{"compound": "BaZnO2(10-10)/HfSiO4(100)", "method": "r2SCAN+rVV10 with HSE06 band edges", "valence-band offset (BaZnO2 minus HfSiO4) [eV]": 1.41, "conduction-band offset (BaZnO2 minus HfSiO4) [eV]": -1.89}
{"compound": "Zr3Co", "space_group": "Pnma, orthorhombic", "method": "r2SCAN meta-GGA", "theoretical electronic band gap [eV]": 0.00}
{"compound": "La2FeGa10", "space_group": "I4/mmm", "method": "r2SCAN meta-GGA", "number of electrons in occupied 4s states per Ga atom": 1.0, "occupied Ga 4s band center relative to the Fermi level [eV]": -6.96, "number of electrons in occupied 4p states per Ga atom": 2.1, "occupied Ga 4p band center relative to the Fermi level [eV]": -3.74}
{"compound": "Ba122", "space_group": "I4/mmm, tetragonal", "system": "double counting: fixed, bands: r2scan, kelvin: 600", "method": "r2SCAN+DMFT at 600 K with a fixed double counting", "relative DMFT spectral weight of the magnetic ions at the poorer gap edge (taken as 0 for no gap or a gap set by a wide band) [%]": 0.00}
{"compound": "Ga5PAs4", "space_group": "I-4", "measured": "GaP0.2As0.8 (alloy, F-43m): band gap = 1.65 eV (300 K, direct, electroreflectance)", "method": "HISS", "theoretical E_g (direct) [eV]": 2.154, "hole eff. mass (directional harmonic avg.) [m_e]": 0.174, "Hill shear modulus [GPa]": 54.95, "E_VRH [GPa]": 135.0, "C11 [GPa]": 145.8, "C12 [GPa]": 46.13}
{"compound": "wurtzite indium phosphide", "space_group": "P6_3mc, hexagonal", "system": "sheared by +0.75% between the [0001] and [1-100] axes", "measured": "InP (P63mc): hole mass = 0.81 m_e (nanostructure, along c, magneto-photoluminescence up to 29 T)", "method": "OFR2", "hole eff. mass (directional harmonic avg.) [m_e]": 0.177, "energy relative to the unstrained structure [meV atom⁻¹]": 0.126, "τ [GPa]": 0.198}
{"compound": "Mg8InGa5", "space_group": "I-4, tetragonal", "method": "r2SCAN meta-GGA", "real dielectric function ε_1(633 nm)": -31, "imaginary part of the dielectric function at 633 nm": 21}
{"compound": "Cs2KAsO4", "space_group": "P2_1/m, monoclinic", "method": "r2SCAN meta-GGA", "magnitude of the As quadrupole coupling constant [MHz]": 13.3, "frequency of the uppermost As NQR line [MHz]": 6.79}